r2SCAN+rVV10 run on ScAg2Te3 in P21/m, no. 11 finished: electronic density of states N(EF) with SO coupling = 0.37 per eV per atom
GW (G₀W₀@HSE06) run on Sb4S3Se2Te in P3m1, no. 156 finished: computed smallest direct gap = 0.833 eV
r2SCAN+rVV10 with HSE06 band edges run on Fm-3m PbSe(110) on C2221 BaNb2O6(010) finished: Ev(film) - Ev(substrate) = 3.31 eV
r2SCAN run on Mg6AuGa2 in Immm finished: R at λ = 450 nm = 59 %, R at λ = 550 nm = 43 %, R at λ = 633 nm = 70 %, R at λ = 650 nm = 73 %
r2SCAN+D3(BJ)-ATM run on Po3TeCl4 in Cm, no. 8 finished: cell volume per atom = 31 Å3/atom
r2SCAN with spin–orbit coupling run on IrBiS in P213, no. 198, hole transport (remark: The undoped crystal's own electrons and holes change the coefficient by 10 μV/K or more up to 10¹⁹ per cm³ at 900 K, and the second set's often at heavier doping and lower temperature too. Those values hang on the gap, and on giving electrons and holes the same relaxation time. r2SCAN usually makes a gap too narrow. HSE06 gives these bands a gap of 1.20 eV) finished: S at carrier concentration 1e+18 cm⁻³ and T = 300 K = 536 μV/K, S at carrier concentration 1e+19 cm⁻³ and T = 300 K = 340 μV/K, S at carrier concentration 1e+20 cm⁻³ and T = 300 K = 160 μV/K, S at carrier concentration 1e+21 cm⁻³ and T = 300 K = 47 μV/K
r2SCAN+rVV10 run on CdCu2GeTe3Se in Cm, no. 8 finished: Ge 4p orbital occupancy per atom = 2.4, Te 5s orbital occupancy per atom = 1.8, occupied Te 5s band center relative to the valence band maximum = -11.78 eV, Te 5p orbital occupancy per atom = 4.6, occupied Te 5p band center relative to the valence band maximum = -3.28 eV, Se 4p orbital occupancy per atom = 4.7
r2SCAN run on InAg2Au6 in C2/m, no. 12 finished: cell volume per atom = 18 Å3/atom
r2SCAN+D3(BJ)-ATM run on C2H6N4Se2 in P21/c, at 1.5 GPa finished: hole effective mass (harmonic mean over directions) = 1.309 mₑ
r2SCAN+U run on TiCr2CsO8 in C2/m, no. 12 finished: μ_Cr = 0.39 Bohr magnetons, μ_Ti = 0.19 Bohr magnetons
r2SCAN run on BaAuGa2Sn in Imm2 finished: ρ = 8.03 g cm⁻³
r2SCAN run on ceria (CeO2) in Fm-3m, (110) surface, ending in half a plane of CeO2 over CeO2 finished: E − E_VBM of occupied surface states = 0.14 eV, tensile surface stress τ averaged over in-plane directions = 1.9 N/m
r2SCAN+rVV10 run on 1T-chromium ditelluride finished: magnetization M = 0.9 Bohr magnetons per atom; vs observed: saturation moment per atom = 0.5667 μB
PET-OMAD-S (machine-learned potential) run on Cu2Ru10W3Mo in Imm2, no. 44 finished: cell volume per atom = 14 Å3/atom
r2SCAN+rVV10 run on C26H20CoN10S2 in C2/m, no. 12 finished: lattice vibrational free energy at 50 K = 199 meV atom⁻¹, lattice vibrational free energy at 100 K = 198 meV atom⁻¹, lattice vibrational free energy at 200 K = 192 meV atom⁻¹, lattice vibrational free energy at 298 K = 183 meV atom⁻¹, lattice vibrational free energy at 600 K = 136 meV atom⁻¹, lattice vibrational free energy at 1000 K = 35 meV atom⁻¹
r2SCAN run on Zr2N2O in C2/m, no. 12 finished: ΔEf = -2.3 eV per atom
r2SCAN+rVV10 with HSE06 band edges run on CaCN2(01-12)/Cu2O(110) finished: Ev(film) - Ev(substrate) = -1.09 eV, Ec(film) - Ec(substrate) = 1.82 eV
r2SCAN+rVV10 run on Ag2BaSiSe3S in P1, no. 1 finished: principal component of the electric field gradient at the barium site = -3.55 ×10²¹ V/m², quadrupole asymmetry parameter for barium = 0.44, magnitude of e²qQ/h at the Ba site = 20.3 MHz, position of the highest-frequency peak in the barium NQR spectrum = 10.4 MHz, principal component of the electric field gradient at the silicon site = -0.92 ×10²¹ V/m², quadrupole asymmetry parameter for silicon = 0.71
HISS run on Pd5Mg in Cmmm, no. 65, P = 4.5 GPa finished: softest optical mode frequency at q = 0 (negative if unstable) = 118.1 cm-1
r2SCAN+rVV10 with HSE06 band edges run on Ti(0001)/LaAlO3(11−20) interface (remark: the interface didn't stay intact) finished: n-SBH = 0.78 eV
r2SCAN run on Ba2AgAu in Pmc21 finished: worst-axis resistivity scaling figure of merit ρ0 × λ = 33.9 ×10⁻¹⁶ Ω m²
HSE06 run on Sn3In5Au4 in R3m, no. 160, Cd substitutional on In (site 1 of 5), doped with 6.67% cadmium finished: N(E) within ~0.4 eV of EF = 0.319 states/eV per atom
r2SCAN run on SnPd5Mn in P4/mmm, no. 123 finished: average Bader volume of Mn = 11.0 Å³, average Bader volume of Pd = 17.6 Å³, average Bader volume of Sn = 17.3 Å³
r2SCAN+rVV10 run on CsICl2 (cesium dichloroiodide) in R-3m, no. 166 finished: average Bader volume of Cs = 36.8 Å³, average Bader volume of I = 38.9 Å³, average Bader volume of Cl = 30.7 Å³
r2SCAN+U run on Na3VS3O12 in P-1, no. 2 finished: energy above the convex hull = 0.0 meV atom⁻¹, ρ = 2.88 g cm⁻³
WC run on Ga2Cd in I4/mmm, no. 139 (remark: doubtful: it includes the strain energy of another functional's geometry) finished: ΔEf = 0.0 eV per atom
r2SCAN+rVV10 with dielectric-dependent hybrid r2SCAN band edges run on AlAs(110)/AlInP2(100) [zincblende (110)], fit 2 (remark: not checked against measurements) finished: Ev(film) - Ev(substrate) = 0.10 eV, Ec(film) - Ec(substrate) = -0.04 eV
r2SCAN+rVV10 run on C4H2N5NaO in P21/c, no. 14 finished: incompressibility = 20 GPa
r2SCAN+rVV10 run on Y5CsS8 in C2/m, no. 12 finished: nearest-neighbour bond length d(Y–S) = 2.65 angstrom, nearest-neighbour bond length d(Cs–S) = 3.64 angstrom
RS-DDH run on AlGa3P3As in Pmm2, no. 25 finished: computed smallest direct gap = 2.120 eV
r2SCAN run on HoNaS2 in R-3m, no. 166 (remark: 4f levels left out) finished: computed bandgap energy = 2.7 eV
r2SCAN with HSE06 band edges run on stannite-type GaZn2CuS4, Cu-site vacancy, optimal growth conditions for forming the defect finished: formation energy at the VBM for charge state 0 = 1.00 eV, formation energy at the VBM for charge state -1 = 1.11 eV